Calculated properties

Q: What does r²SCAN give for norsethite BaMg(CO3)2 [R-3c, no. 167]?
A: The bulk modulus is 76 GPa.
In experiments on it, the bulk modulus is 66.2 GPa (single crystal, single-crystal X-ray diffraction in a diamond-anvil cell).